Computed values

- MgPtZn₄ (F4̄3m): r²SCAN volume 14.2 Å³/atom
- Bi2InS4I (C2/m), -1.5% biaxial strain in the (001) plane: r²SCAN volume 27.2 Å³/atom
- Ba₂CaNbO₆ (C2/m), -3% [100] uniaxial strain: HSE volume 15.1 Å³/atom
- A15 Ta₃Au, -1% (001) biaxial strain: r²SCAN volume 17.4 Å³/atom [experiment: unstrained Ta3Au (Pm-3n): volume = 17.78 Å³/atom (diffraction)]
- La2Sc3LuO9 (P3m1): GGA-PBEsol volume 12.8 Å³/atom
- Ag₂Ni₃Sn₂ (R3̄m): LDA volume 15.0 Å³/atom
- carbon diselenide (P4₂/mnm): optB88-vdW volume 30.4 Å³/atom
- HfZn₃AlGa₂ (C2/m), C2/m ordering, 33% unlike pairs: PET-MAD-S 1.6 (machine-learned potential) volume 17.8 Å³/atom